| formula | space group | system | lab value | functional | remark | result |
|---|---|---|---|---|---|---|
| V2TiZrSi2 | P4mm, tetragonal | at the lattice parameters of ZrTiTa2Si2 | - | DFT-r2SCAN | - | average DOS within approximately ±0.2 eV of the Fermi level 0.574 states/eV per atom |
| Y3Rh4 | R-3 | - | - | DFT-r2SCAN | - | ħω_p 2.75 eV; RMS Fermi velocity 3.18 ×10⁵ m/s; interconnect figure of merit ρλ 23.0 ×10⁻¹⁶ Ω m²; minimum plasma energy ħω_p 2.72 eV; maximum plasma energy ħω_p 2.77 eV; resistivity–mean free path product along the best axis 22.9 ×10⁻¹⁶ Ω m² |
| MnRbO4 | Pnma, orthorhombic | - | volume = 17.42 Å³/atom (diffraction) | DFT-r2SCAN | - | atomic volume 17.1 Å3/atom |
| BiAgS2 | R-3m, rhombohedral | - | - | DFT-r2SCAN | - | static dielectric constant 88.2 |
| Pu2Au3Al4Si2 | Cmmm | - | - | DFT-r2SCAN | - | smallest silicon–silicon separation d_min 2.41 angstrom; minimum Au–Si interatomic distance 2.43 angstrom; minimum Au–Al interatomic distance 2.56 angstrom; minimum Pu–Si interatomic distance 3.10 angstrom |
| Zn2NaRbP2 | P-3m1, trigonal | Rb-site Ba (Ba_Rb) | - | r²SCAN with HSE06 band edges | further charges may be stable | E(+/0) - E_VBM 1.34 eV; E_CBM - E(+/0) 0.28 eV |
| MoScN2 | R-3m, rhombohedral | - | - | DFT-r2SCAN | - | modulus of rigidity 170 GPa; tensile modulus 417 GPa |
| Fe8CrNb3 | Cm, monoclinic | Fe-site Au (Au_Fe) (site 1 of 4), 1 of 24 replaced | - | DFT-PBEsol | doubtful: the cells may be in different spin or electronic states, so their differences needn't come from the stated change | substitution energy E_sub 1.41 eV |
| AlB2-type CrB2 | P6/mmm, hexagonal | - | volume = 7.82 Å³/atom (diffraction) | DFT-PBEsol | - | atomic volume 7.4 Å3/atom |
| Mo2HfO8 | - | neutral Mo monovacancy (V_Mo) in a sheet, 33-atom supercell | - | DFT-PBEsol | doubtful | electron affinity (EA) 6.90 eV |
| IrSr2K3O6 | C2/m, monoclinic | - | - | DFT-HSE06 | - | computed direct gap E_g^dir 1.73 eV |
| Al4Ag2Ca3 | C2/m, monoclinic | - | - | DFT-r2SCAN | - | ħω_p 3.57 eV; RMS Fermi velocity 5.22 ×10⁵ m/s; interconnect figure of merit ρλ 21.6 ×10⁻¹⁶ Ω m²; minimum plasma energy ħω_p 2.81 eV; maximum plasma energy ħω_p 4.28 eV; resistivity–mean free path product along the best axis 15.3 ×10⁻¹⁶ Ω m² |
| WTbC2 | Pnma, orthorhombic | - | - | DFT-r2SCAN | - | average imaginary part of the interband relative permittivity (800–2500 nm) 26 |
| Ni5RuPt6 | Immm | - | - | DFT-r2SCAN | - | PDOS(E_F) of nickel 3d orbitals per eV per atom of Ni 1.14; PDOS(E_F) of ruthenium 4d orbitals per eV per atom of Ru 1.10; PDOS(E_F) of platinum 5d orbitals per eV per atom of Pt 0.59 |
| La3SbAs2 | Immm | - | - | r²SCAN+rVV10 | metallic, and in good metals electrons carry most of the heat | K/μ 1.64; longitudinal sound velocity 4.42 km/s; transverse acoustic velocity 2.56 km/s; Debye-averaged speed of sound 2.85 km/s; characteristic Debye temperature Θ 269 K; minimum phonon thermal conductivity 0.54 W/mK |
| Ag4Mg3Sc | P4/mmm, tetragonal | - | - | DFT-r2SCAN | - | atomic volume 18.6 Å3/atom |
| GaPdSr | Pbcm, orthorhombic | - | - | DFT-r2SCAN | - | electron occupation of the 4d subshell per palladium atom 9.4; normalized first moment of the occupied Pd 4d projected density of states about E_F -3.33 eV; electron occupation of the 4s subshell per gallium atom 1.3; normalized first moment of the occupied Ga 4s projected density of states about E_F -6.37 eV; electron occupation of the 4p subshell per gallium atom 2.5; normalized first moment of the occupied Ga 4p projected density of states about E_F -2.53 eV |
| ZnCd2Te3 | Cc, monoclinic | Zn-site Co (Co_Zn) | - | r²SCAN+rVV10 with HSE06 band edges | - | photoluminescence linewidth at 300 K for recombination of a valence-band hole with the defect in charge state -1 0.22 eV |
| C22H34Cu2I2O4S4 | C2/m | H vacancy, site 8j at 0.19 0.2 0.02 | - | r²SCAN+rVV10 with HSE06 band edges | - | number of unpaired electrons per defect of charge 0 1; number of unpaired electrons per defect of charge -1 0.00 |
| CuLaAsF | P4/nmm, tetragonal | - | - | DFT-r2SCAN | - | real relative permittivity (n² − k²) at 633 nm 16; absorptive part ε_2 of the complex permittivity for 633 nm light 10 |
| MoWO4 | Cmmm, orthorhombic | - | - | r²SCAN+U | - | bulk modulus 234 GPa |
| GaPt2Mg | I4/mmm, tetragonal | Mg-site Cd (Cd_Mg), 1 of 8 replaced | - | DFT-r2SCAN | - | average DOS within approximately ±0.4 eV of the Fermi level 0.243 states/eV per atom |
| ReRb3O5 | P3121, trigonal | - | - | DFT-r2SCAN | - | hull distance 0.0 meV/atom; cohesive energy 4.63 eV per atom; volumetric mass density 4.97 g/cm³; formation energy E_f calculated with spin–orbit coupling (SOC) -1.960 eV per atom |
| NiCo2MnV2Sb3 | Imm2, orthorhombic | double counting: fixed, bands: r2scan, kelvin: 600 | - | r²SCAN+DMFT at 600 K with a fixed double counting, paramagnetic, with an assumed rate for phonons | - | ρ_DMFT(600 K) 479 μΩ·cm; DMFT Seebeck coefficient at 600 K -123 μV/K |
| SnZnCuAgTe4 | I-4, tetragonal | 300 K | - | r²SCAN+rVV10 | - | frequency ω at which the normalized cumulative κ_L reaches 50% 25 cm^-1; frequency ω at which the normalized cumulative κ_L reaches 90% 66 cm^-1 |
| C15H14Br2O4 | P-1, triclinic | - | - | r²SCAN+rVV10 | - | electron occupation of the 4p subshell per bromine atom 5.0; DOS-weighted average of E − E_VBM over occupied Br 4p states -2.56 eV |
| SnAsTe3 | R3m, rhombohedral | - | - | r²SCAN+rVV10 | - | modulus of rigidity 13 GPa; tensile modulus 36 GPa |
| TiPu2Tl3S6 | C2/m, monoclinic | - | - | DFT-r2SCAN | - | CBM effective mass 6.00 m_e |
| AgFe3 | Pm-3m, cubic | - | - | PBEsol+DMFT at 600 K with a fixed double counting, paramagnetic | - | DMFT bandgap E_g in the PM phase 0.0 eV; maximum DMFT instantaneous local moment √⟨m_z²⟩ 2.63 μ_B; maximum single-axis long-lived local moment of the paramagnetic phase from DMFT 2.30 μ_B |
| Bi6TiO8(PO4)2 | C2 | - | - | DFT-r2SCAN | - | maximum longitudinal piezoelectric stress coefficient 2.97 C/m2; piezoelectric coefficient d_33 maximized over crystal orientation 20.2 pC/N; maximum shear piezoelectric charge constant 32.2 pC/N; hydrostatic piezoelectric strain coefficient (magnitude) 26.7 pC/N; maximum longitudinal piezoelectric voltage coefficient 53.5 mV m/N; (k_t²)_max 15.2 % |
| Sn12Co4La | Im-3, cubic | - | - | DFT-r2SCAN | - | atomic volume 22.9 Å3/atom |
| MoO3 | Pna21 | (110) surface, ending in half a plane of O over half a plane of O and Mo2O3 | - | DFT-r2SCAN | - | surface relaxation Δz of the outer O atoms (relative to the slab center, outward positive) 0.18 angstrom |